Ag7Li (Fm-3m) | PBEsol | minimum optical phonon frequency ω_min at the Γ point (imaginary modes negative) 66.10 1/cm | dimensionless electron–phonon coupling λ_el-ph 0.151 | electron mean free path at room temperature 34.30 nm
CuAu-ordered GaAlN2 (P-4m2) | PBE | minimum optical phonon frequency ω_min at the Γ point (imaginary modes negative) 243.7 1/cm
cubic cadmium(II) telluride, ε_biax = +1.5% in the (001) plane | PBEsol | minimum optical phonon frequency ω_min at the Γ point (imaginary modes negative) 137.7 1/cm | orientation-averaged phonon thermal conductivity at room temperature 6.374 W/m·K | κ_lat ⊥ c at room temperature 6.418 W/m·K | phonon thermal conductivity along the c-axis at room temperature 6.287 W/m·K | mean phonon thermal conductivity κ_ph at room temperature, excluding phonon-isotope scattering 6.516 W/m·K; vs experiment: unstrained CdTe (F-43m): thermal conductivity 6.3 W/(m K), thermal conductivity 7.5 W/(m K) (300 K); unstrained CdTe (zincblende, F-43m): thermal conductivity 0.06 W/(cm K), or 6 W/(m K)
rock-salt ZrC (Fm-3m), +3% biaxial strain in the (001) plane, other dimensions held | LDA | minimum optical phonon frequency ω_min at the Γ point (imaginary modes negative) 365.1 1/cm
SrGaSnH (P3m1), +0.8% biaxial strain in the (0001) plane | PBEsol | minimum optical phonon frequency ω_min at the Γ point (imaginary modes negative) 105.1 1/cm
TaTiMo (I4mm) | SevenNet-0 (machine-learned potential) | minimum optical phonon frequency ω_min at the Γ point (imaginary modes negative) 105.9 1/cm
willemite-II trisilicon tetranitride | PBEsol | minimum optical phonon frequency ω_min at the Γ point (imaginary modes negative) 273.1 1/cm | orientation-averaged phonon thermal conductivity at room temperature 186.6 W/m·K | mean phonon thermal conductivity κ_ph at room temperature, excluding phonon-isotope scattering 194.9 W/m·K; vs experiment: Si3N4 (phase not stated): thermal conductivity 0.19 W/(cm K) (300 K)
HfTe2 (P-3m1) | optB88-vdW | minimum optical phonon frequency ω_min at the Γ point (imaginary modes negative) 96.21 1/cm
L12 AgPt3 | PBEsol | minimum optical phonon frequency ω_min at the Γ point (imaginary modes negative) 124.3 1/cm | dimensionless electron–phonon coupling λ_el-ph 0.343 | electron mean free path at room temperature 12.05 nm
hcp elemental ruthenium (P6_3/mmc), at a pressure of 4.5 GPa | GFN1-xTB (tight binding) | minimum optical phonon frequency ω_min at the Γ point (imaginary modes negative) 165.3 1/cm
antiperovskite potassium auride oxide | PBEsol | minimum optical phonon frequency ω_min at the Γ point (imaginary modes negative) 45.58 1/cm
NiRuWTi (P4mm) | PBE | minimum optical phonon frequency ω_min at the Γ point (imaginary modes negative) 141.7 1/cm
AlCo2Mo (P4/mmm) | EAM (force field) (remark: doubtful: it relaxed to a cell whose proportions differ from the given one's by over 8%) | minimum optical phonon frequency ω_min at the Γ point (imaginary modes negative) 169.0 1/cm
VLaBN (P4/nmm) | PET-OMat-S (machine-learned potential) | minimum optical phonon frequency ω_min at the Γ point (imaginary modes negative) 102.8 1/cm
Al2AuCo (Fm-3m) | EAM (force field) | minimum optical phonon frequency ω_min at the Γ point (imaginary modes negative) 101.9 1/cm
L1₁-ordered CuPt, +3% (0001) biaxial strain, out-of-plane dimension fixed | r2SCAN | minimum optical phonon frequency ω_min at the Γ point (imaginary modes negative) 107.1 1/cm
Mo3Ag (Pm-3m) | vdW-DF2 | minimum optical phonon frequency ω_min at the Γ point (imaginary modes negative) 121.2 1/cm
β-silver monoiodide (P6_3mc), at a pressure of 2 GPa | PBEsol | minimum optical phonon frequency ω_min at the Γ point (imaginary modes negative) 11.49 1/cm
rock-salt strontium monoxide, ε_biax = -2% in the (001) plane | PBEsol | minimum optical phonon frequency ω_min at the Γ point (imaginary modes negative) 162.5 1/cm
Cu2O (dicopper oxide) (Pn-3m) | PBEsol | minimum optical phonon frequency ω_min at the Γ point (imaginary modes negative) 64.57 1/cm
hcp Hf (P63/mmc), +4.5% shear strain between [0001] and [11-20] | PBE | minimum optical phonon frequency ω_min at the Γ point (imaginary modes negative) 74.89 1/cm
B2PSb (R3m), ε_biax = +3% in the (0001) plane | rev-vdW-DF2 | minimum optical phonon frequency ω_min at the Γ point (imaginary modes negative) 149.1 1/cm
Pt2Ni3Fe5 (R-3m) | EAM (force field) | minimum optical phonon frequency ω_min at the Γ point (imaginary modes negative) 85.53 1/cm
Si2CSn (Fmm2) | PBE | minimum optical phonon frequency ω_min at the Γ point (imaginary modes negative) 138.0 1/cm
ScCa2SbO6 (I4/m) | CHGNet 0.3.0+D3(BJ) (machine-learned potential) | minimum optical phonon frequency ω_min at the Γ point (imaginary modes negative) -172.1 1/cm
wurtzite boron monophosphide | PET-OMAD-S (machine-learned potential) | minimum optical phonon frequency ω_min at the Γ point (imaginary modes negative) 189.8 1/cm | orientation-averaged phonon thermal conductivity at room temperature 433.2 W/m·K | κ_lat ⊥ c at room temperature 466.6 W/m·K | phonon thermal conductivity along the c-axis at room temperature 366.4 W/m·K | mean phonon thermal conductivity κ_ph at room temperature, excluding phonon-isotope scattering 471.1 W/m·K; vs experiment: BP (F-43m): thermal conductivity 350 W/(m K) (300 K); BP (cubic, F-43m): thermal conductivity 500 W/(m K) (298 K)
ordered Sc0.25Ga0.25Al0.5N (P-42m), ε_biax = +0.8% in the (001) plane | PBEsol | minimum optical phonon frequency ω_min at the Γ point (imaginary modes negative) 205.1 1/cm | mean clamped-ion dielectric constant 5.720
GaYN2 (P3m1) | MACE-MPA-0 (machine-learned potential) | minimum optical phonon frequency ω_min at the Γ point (imaginary modes negative) 122.3 1/cm
D022 tantalum trialuminide, ε_biax = -1.2% in the (110) plane | PET-OMAD-S (machine-learned potential) | minimum optical phonon frequency ω_min at the Γ point (imaginary modes negative) 173.6 1/cm
GaIn2As3 (I-4m2), ε_biax = -1.2% in the (001) plane | PET-OMat-S (machine-learned potential) | minimum optical phonon frequency ω_min at the Γ point (imaginary modes negative) 49.19 1/cm
ordered TaAs0.5P0.5 (P-6m2) | PBEsol | minimum optical phonon frequency ω_min at the Γ point (imaginary modes negative) 154.6 1/cm
NbW2 (P-3m1), keeping the W2Mo lattice | MACE-MPA-0 (machine-learned potential) | minimum optical phonon frequency ω_min at the Γ point (imaginary modes negative) 161.8 1/cm